Computed values

With HSE06 hybrid DFT, we obtain for 3R-YCuO₂ a theoretical smallest direct gap of 4.012 eV. Calculations on calcium zirconium oxide (R3̄, no. 148) with HSE12s yield a theoretical smallest direct gap of 6.913 eV. Calculations on Ga₂Se₂Te (I4₁md, no. 109) (-3% biaxial strain in the (110) plane) with r²SCANh yield a theoretical smallest direct gap of 2.567 eV, an energy relative to the unstrained cell of 8.310 meV/atom and a mean in-plane stress, positive in tension of -1.609 GPa. With HSE06 hybrid DFT, we obtain for GaAl₂N₃ (P3̄m1, no. 164) (+1.2% shear strain between [0001] and [1-100]) a theoretical smallest direct gap of 5.474 eV. Experiment gives GaAl2N3 (alloy, P63mc) a band gap of 4.87 eV (film, optical transmittance and reflectance). With N12, we obtain for MgNbFeAl (F-43m) a theoretical smallest direct gap of 1.080 eV. With DD-RSH-CAM, we obtain for BTe (Fmm2, no. 42) a theoretical smallest direct gap of 3.234 eV. Calculations on antimony pentachloride (P6₃/mmc, no. 194) (at 1.5 GPa) with HSE06+D3 yield a theoretical smallest direct gap of 2.919 eV and a hole mass (harmonic mean over directions) of 3.428 m_e. With HSE06 hybrid DFT, we obtain for a Na₂TiNi₂S₄(010) slab (C2/m, no. 12) (3.5 Å film) a theoretical smallest direct gap of 1.601 eV. Calculations on Sr₂OTe (P4/nmm, no. 129) with evGW@r²SCAN yield a theoretical smallest direct gap of 3.620 eV. With rVV10, we obtain for C₄H₆Cl₁₀Ge₄ (P1̄, no. 2) (+0.5% uniaxial strain along [010]) a theoretical smallest direct gap of 3.443 eV. Calculations on BaLa₂SnO₆ (R3, no. 146) (+3% uniaxial strain along [0001], other dimensions held) with RS-DDH yield a theoretical smallest direct gap of 5.596 eV. With DD-r²SCANH+SOC, we obtain for CdZnSi₂P₄ (I4̄, no. 82) a theoretical smallest direct gap of 2.205 eV. Calculations on Cd2Mg6S5Te3 (P3m1) (-0.5% biaxial strain in the (0001) plane) with HSE06 hybrid DFT yield a theoretical smallest direct gap of 1.346 eV, a hole mass (harmonic mean over directions) of 0.376 m_e, an energy relative to the unstrained cell of 0.418 meV/atom and a mean in-plane stress, positive in tension of -0.439 GPa. With rev-vdW-DF2, we obtain for SbAs₅S₃Se₆ (Cm, no. 8) (-1.5% uniaxial strain along [100]) a theoretical smallest direct gap of 0.266 eV. With HSE06 hybrid DFT, we obtain for CaCdF₄ (I4₁/amd, no. 141) (on the lattice of CaZnF4) a theoretical smallest direct gap of 6.684 eV. With r2SCAN meta-GGA, we obtain for α-SrSiO3 (C2/c) (-0.8% biaxial strain in the (100) plane) a theoretical smallest direct gap of 5.418 eV. With CAM-B3LYP, we obtain for Ca8BiAsTe4Br2 (C222) a theoretical smallest direct gap of 4.023 eV. Calculations on Lu₂TiO₅ (Cmcm, no. 63) with HSE06 hybrid DFT yield a theoretical smallest direct gap of 4.870 eV. With HSE06 hybrid DFT, we obtain for Al₃B₂P₃As₂ (R3m, no. 160) (+1.5% biaxial strain in the (0001) plane) a theoretical smallest direct gap of 1.275 eV, an energy relative to the unstrained cell of 5.084 meV/atom and a mean in-plane stress, positive in tension of 2.995 GPa. Calculations on Zn₅SSe₂Te₂ (R3m, no. 160) with HSE06 hybrid DFT yield a theoretical smallest direct gap of 1.471 eV. With evGW0@PBEsol, we obtain for GaAl4As4Sb (I-4m2) a theoretical smallest direct gap of 1.611 eV. Calculations on magnesium metastannate (Cmcm, no. 63) with HSE06 hybrid DFT yield a theoretical smallest direct gap of 3.791 eV. Calculations on Si₂CN₄ (Aea2, no. 41) (-1.5% biaxial strain in the (010) plane) with DFT (PBEsol) yield a theoretical smallest direct gap of 4.282 eV. Calculations on MgBeSi₂P₄ (I4̄, no. 82) with HSE06 hybrid DFT yield a theoretical smallest direct gap of 1.995 eV and a hole mass (harmonic mean over directions) of 0.365 m_e. With HSE06 hybrid DFT, we obtain for lanthanum scandate (R3c, no. 161) a theoretical smallest direct gap of 5.893 eV. When LaScO3 (Pnma) is measured, the band gap is 6.0 eV (onset of optical conductivity). Calculations on Zn3STe2 (C222) (-1.5% biaxial strain in the (001) plane) with r2SCAN meta-GGA yield a theoretical smallest direct gap of 0.886 eV. Calculations on barium monoxide (P6₃/mmc, no. 194) (at 4 GPa) with HSE06 hybrid DFT yield a theoretical smallest direct gap of 3.442 eV. In the lab, BaO (NaCl type, Fm-3m) at ambient pressure shows a smallest direct gap of 3.98 eV (single crystal, 2 K, direct gap at X point). With CAM-B3LYP, we obtain for SrCuSCl (P4/nmm) a theoretical smallest direct gap of 5.198 eV. Calculations on B₇As₃Sb₄ (R3, no. 146) with SOGGA11 yield a theoretical smallest direct gap of 1.637 eV. With HISS+SOC, we obtain for Pb₃Cd₂S₅ (I4/mmm, no. 139) (-0.75% biaxial strain in the (100) plane) a theoretical smallest direct gap of 0.849 eV and a hole mass (harmonic mean over directions) of 0.212 m_e. With evGW0@PBEsol, we obtain for RbNaZn₂P₂ (P3̄m1, no. 164) a theoretical smallest direct gap of 1.601 eV. Calculations on Lu₈O₈H₇F (R3m, no. 160) with DD-r²SCANH yield a theoretical smallest direct gap of 5.186 eV.